{"compound": "2H-tin(IV) sulfide", "system": "free-standing 2D crystal, layer number N = 1", "method": "PBE+D3(BJ)", "cleavage energy [J/m2]": 0.3}
{"compound": "MgZrGa2", "space_group": "P4/mmm, no. 123", "method": "DFT-r2SCAN", "cell volume per atom [Å³ per atom]": 18}
{"compound": "CuAu-ordered GaAlAs2", "space_group": "P-4m2", "system": "-1.2% biaxial strain in the (110) plane", "method": "PET-MAD-S 1.6 (machine-learned potential)", "cell volume per atom [Å³ per atom]": 23}
{"compound": "vanadium(III) chloride", "space_group": "R-3, no. 148", "system": "free-standing 2D crystal, layer number N = 1", "method": "PBE+D3(BJ)", "cleavage energy [J/m2]": 0.2}
{"compound": "VNiP", "space_group": "P-62m", "method": "DFT-r2SCAN", "highest magnetic moment on any atom [μ_B]": 1.29, "J_s [T]": 0.53, "unsigned degree of spin polarisation at E_F [%]": 30, "ferromagnetic stabilization energy relative to the lowest competing magnetic order [meV per magnetic atom]": 11}
{"compound": "rhombohedral antimony", "system": "pressure: 0.5 GPa", "lab value": "Sb (amorphous) at ambient pressure: band gap = 0.1 eV", "method": "WC", "theoretical band-gap energy [eV]": 0.0}
{"compound": "HfNbC2", "space_group": "P4/mmm, no. 123", "method": "DFT-r2SCAN", "second-order elastic constant C13 [GPa]": 122.6, "second-order elastic constant C33 [GPa]": 595.6, "second-order elastic constant C44 [GPa]": 190.6, "unscreened plasma energy averaged over polarisation directions [eV]": 6.179, "basal-plane Drude plasma energy ħω_p [eV]": 5.932, "intraband plasma frequency ω_p (E ∥ c) [eV]": 6.645}
{"compound": "Be10Al2C5N2", "space_group": "R3m, no. 160", "method": "DFT-r2SCAN", "density ρ [g cm⁻³]": 2.69, "decomposition energy (negative if stable) [meV per atom]": 39, "crystal binding energy relative to isolated atoms [eV/atom]": 5.42}
{"compound": "epsilon-titanium dihydride", "method": "DFT-r2SCAN", "remark": "doubtful", "mean carrier speed at the Fermi energy [10⁵ m/s]": 2.749}
{"compound": "antiperovskite La3InC", "method": "DFT-r2SCAN", "density ρ [g cm⁻³]": 6.20, "decomposition energy (negative if stable) [meV per atom]": 10, "D(E_F) [per eV per atom]": 0.54}
{"compound": "demicheleite-(Cl) (BiSCl)", "space_group": "Pnma", "method": "r2SCAN+rVV10", "pressure coefficient of the mean refractive index [10⁻³ per GPa]": 75.67, "largest stress-optical coefficient [per TPa]": 103.68, "largest longitudinal-mode acousto-optic figure of merit [10⁻¹⁵ s³/kg]": 539.9, "maximum Brillouin figure of merit n⁷p²/(ρv) [10⁻⁹ m² s/kg]": 5546}
{"compound": "H4CoO2BrCl", "space_group": "Cm", "system": "spins alternating (001) planes", "method": "AM05", "largest single-site spin moment (m_max) [μ_B]": 2.412}
{"compound": "CaF2-type cobalt disilicide", "system": "pressure: 15 GPa", "method": "GFN1-xTB (tight binding)", "lowest zone-centre optic mode frequency (negative when imaginary) [cm-1]": 381.5}
{"compound": "Cs3YF6", "space_group": "Fm-3m, no. 225", "method": "DFT-r2SCAN", "density ρ [g cm⁻³]": 4.08, "decomposition energy (negative if stable) [meV per atom]": 35, "crystal binding energy relative to isolated atoms [eV/atom]": 4.68}
{"compound": "antiperovskite Sr3NSb", "space_group": "Pm-3m", "method": "PBE+D3(BJ)", "cell volume per atom [Å³ per atom]": 28}
{"compound": "MgZnGe2O6", "space_group": "R3, no. 146", "system": "-1.2% strain applied along the [11-20] axis", "method": "DFT-PBEsol", "theoretical band-gap energy [eV]": 3.0}
{"compound": "Cs2PdBr4F2", "space_group": "I4/mmm, no. 139", "method": "DFT-HSE06", "theoretical direct gap E_g^dir [eV]": 2.01}
{"compound": "LiScAs", "space_group": "Pnma, no. 62", "method": "DFT-r2SCAN", "net magnetization [Bohr magnetons per atom]": 0.3}
{"compound": "hexagonal titanium diboride", "lab value": "shear modulus = 259 GPa (polycrystal, dynamic resonance), Young's modulus = 530 GPa (hexagonal), C11 = 654.4 GPa (single crystal, 300 K), C12 = 48 GPa (single crystal, dynamic resonance), C13 = 101 GPa (hexagonal), C33 = 440 GPa (hexagonal, single crystal, 298 K)", "method": "PET-OMAD-S (machine-learned potential)", "G_VRH [GPa]": 248.4, "aggregate Young's modulus Y (VRH) [GPa]": 555.1, "second-order elastic constant C11 [GPa]": 635.3, "second-order elastic constant C12 [GPa]": 61.75, "second-order elastic constant C13 [GPa]": 90.30, "second-order elastic constant C33 [GPa]": 443.8}
{"compound": "HgMnS2", "space_group": "P-4m2", "method": "r2SCAN+rVV10", "net magnetization [Bohr magnetons per atom]": 0.0}
{"compound": "CaTl5O2", "space_group": "R-3m, no. 166", "method": "DFT-r2SCAN", "density ρ [g cm⁻³]": 9.53, "decomposition energy (negative if stable) [meV per atom]": 37, "crystal binding energy relative to isolated atoms [eV/atom]": 3.30, "D(E_F) [per eV per atom]": 0.28}
{"compound": "AgPtF6", "space_group": "C2/c, no. 15", "method": "DFT-r2SCAN", "theoretical direct gap E_g^dir [eV]": 0.39}
{"compound": "CoMnN2", "space_group": "P-4m2, no. 115", "method": "DFT-r2SCAN", "net magnetization [Bohr magnetons per atom]": 0.0}
{"compound": "ScGe2SbSe5", "space_group": "P3m1, no. 156", "system": "+1.5% strain applied along the [1-100] axis", "method": "DFT (LDA)", "energy difference ΔE with respect to the unstrained lattice [meV per atom]": 1.320, "uniaxial stress (tension positive) [GPa]": 1.225}